* KLiBa$_2$Th$_4$N$_3$F$_{13}$ (space group Cmmm): r²SCAN+rVV10 volume 15.0 Å³/atom
* Rh$_4$Ir (space group I4/m): DFT-r2SCAN volume 13.8 Å³/atom
* NaLiZnS2 (space group P3m1), +1.5% biaxial strain in the (0001) plane: BLYP+D3 volume 18.6 Å³/atom
* LiBC$_2$O$_4$F$_2$ (space group Cmcm): DFT-r2SCAN volume 11.3 Å³/atom
* HgN$_3$ (space group P2$_1$/c): r²SCAN+rVV10 volume 15.8 Å³/atom
* HfGe$_3$ (space group Cmcm): DFT-r2SCAN volume 18.0 Å³/atom
* C4H5IN2O (space group P-1), at 8 GPa: PET-MAD-S 1.6+D3(BJ) (machine-learned potential) volume 8.8 Å³/atom [observed: C4H5IN2O (P-1) at ambient pressure: volume = 12.42 Å³/atom (296 K, diffraction)]
* grumiplucite (HgBi$_2$S$_4$): DFT-PBEsol volume 24.8 Å³/atom [observed: volume = 25.32 Å³/atom (diffraction)]